Crystal, Symmetry, Theory, Remark, Result, measured
Zr2Se (100) (Pnnm) on an YNi2 (110) (Fd-3m) substrate, -, r2SCAN+rVV10, -, work of separation 2.51 J/m²; shortest distance across 2.18 Å; contact potential -0.0323 eV, -
tetragonal FeCu2SiS4, "I-42m, no. 121", DFT-r2SCAN, -, largest spin moment within a sphere 3.23 μB, "FeCu2SiS4 (Pmn21): ordered moment = 2.9 μB (for Fe, 2 K, neutron powder diffraction)"
SrBiO3, P21/c, DFT-r2SCAN, -, Frohlich coupling (hole) 2.3; Frohlich coupling (electron) 1.2, -
orthorhombic WNb5Ta6, "Immm, no. 71", DFT-r2SCAN, "metallic, and in good metals electrons carry most of the heat", bulk over shear modulus 3.66; longitudinal sound speed 4.47 km/s; transverse sound speed 2.00 km/s; mean sound speed 2.26 km/s; Debye temperature 257 K; minimum lattice thermal conductivity 0.69 W/(m K), -